DFT results

PdTe2 (P-3m1), +2.25% shear strain between [0001] and [1-100]
functional: PBEsol+DMFT
Sommerfeld coefficient: 3.537 mJ/(mol K²)
experiment: PdTe2 (P-3m1): Sommerfeld coefficient 6 mJ/(mol K²) (from 0.4 to 3 K, from the normal state's heat capacity, on a single crystal)

Hf2Ir2CoNiAl2 (P-4m2), -2% uniaxial strain along [100]
functional: PBEsol+DMFT
Sommerfeld coefficient: 22.088 mJ/(mol K²)

Ba₂Re₂Rh₂As₃P (C2), at 4.5 GPa
functional: PBEsol+DMFT
Sommerfeld coefficient: 8.29 mJ/(mol K²)

Co2Cu5Ni5 (C2/m)
functional: PBEsol+DMFT
Sommerfeld coefficient: 200.6 mJ/(mol K²)

TiPtGe (P2₁/m)
functional: PBEsol+DMFT
Sommerfeld coefficient: 6.264 mJ/(mol K²)

Ca2Co3Au (R-3m), -2% biaxial strain in the (10-10) plane
functional: PBEsol+DMFT
Sommerfeld coefficient: 116.76 mJ/(mol K²)

Hf3Fe2Cu (P4/mmm), (110) surface, 4.4 Å film
functional: PBEsol+DMFT
Sommerfeld coefficient: 16.992 mJ/(mol K²)

PdPtSi (P4/nmm)
functional: PBEsol+DMFT
Sommerfeld coefficient: 1.128 mJ/(mol K²)

NiAs-type RhBi (P6₃/mmc)
functional: PBEsol+DMFT
Sommerfeld coefficient: 3.356 mJ/(mol K²)

Co2Al3 (I4/mmm), at 1.5 GPa
functional: PBEsol+DMFT
Sommerfeld coefficient: 18.675 mJ/(mol K²)

Co4Ni3Ga (I4/mmm), +0.5% biaxial strain in the (001) plane
functional: PBEsol+DMFT
Sommerfeld coefficient: 116.72 mJ/(mol K²)

Ru₃PtGeSi₃ (P4mm)
functional: PBEsol+DMFT
Sommerfeld coefficient: 8.088 mJ/(mol K²)

Zr₆MnFe₂Rh₃ (Cmmm)
functional: PBEsol+DMFT
Sommerfeld coefficient: 43.98 mJ/(mol K²)

Hf₃NiCo₂ (P-3m1)
functional: PBEsol+DMFT
Sommerfeld coefficient: 16.440 mJ/(mol K²)

WNi7 (P-6m2), +3% uniaxial strain along [1-100]
functional: PBEsol+DMFT
Sommerfeld coefficient: 22.192 mJ/(mol K²)

TaNbSi2P2 (P4mm)
functional: PBEsol+DMFT
Sommerfeld coefficient: 3.012 mJ/(mol K²)

BaNi2Ge2 (Fmmm)
functional: PBEsol+DMFT
Sommerfeld coefficient: 7.810 mJ/(mol K²)

Hf₂FeSi (Cmcm)
functional: PBEsol+DMFT
Sommerfeld coefficient: 8.044 mJ/(mol K²)

CuPtOCl2 (C2/c), on the lattice of PdPtOCl2
functional: PBEsol+DMFT
Sommerfeld coefficient: 18.525 mJ/(mol K²)

HfTa₂VC₃ (R3m), ε_biax = +1% in the (0001) plane
functional: PBEsol+DMFT
Sommerfeld coefficient: 17.710 mJ/(mol K²)

VCoAs (Pnma)
functional: PBEsol+DMFT
Sommerfeld coefficient: 16.536 mJ/(mol K²)

Fe₂In₃ (P-3m1)
functional: PBEsol+DMFT
Sommerfeld coefficient: 127.35 mJ/(mol K²)

PdCo₈ (I4/mmm), ε_biax = +2% in the (001) plane
functional: PBEsol+DMFT
Sommerfeld coefficient: 189.36 mJ/(mol K²)

CoIrPt₂Cu₂ (C2/m), 1/1 SL
functional: PBEsol+DMFT
Sommerfeld coefficient: 62.76 mJ/(mol K²)

MoAu (Cmme)
functional: PBEsol+DMFT
Sommerfeld coefficient: 3.448 mJ/(mol K²)

HfV₂N₃ (P2₁/m), with the lattice vectors of HfTi₂N₃
functional: PBEsol+DMFT
Sommerfeld coefficient: 15.480 mJ/(mol K²)

NbPt2 (Fd-3m), on the lattice of NbCo2
functional: PBEsol+DMFT
Sommerfeld coefficient: 5.814 mJ/(mol K²)

NiSb₂ (nickel diantimonide) (Pa-3), (001) slab, t_film = 6.2 Å
functional: PBEsol+DMFT
Sommerfeld coefficient: 2.673 mJ/(mol K²)

LaFe2C2 (I4/mmm), +4.5% biaxial strain in the (001) plane
functional: PBEsol+DMFT
Sommerfeld coefficient: 7.195 mJ/(mol K²)

NiAs-type TiAs (P63/mmc)
functional: PBEsol+DMFT
Sommerfeld coefficient: 5.226 mJ/(mol K²)

MgYRh₂Sn₂ (C2/m)
functional: PBEsol+DMFT
Sommerfeld coefficient: 7.752 mJ/(mol K²)

LaCoGe (P4/nmm), ε_biax = -1.5% in the (001) plane
functional: PBEsol+DMFT
Sommerfeld coefficient: 11.295 mJ/(mol K²)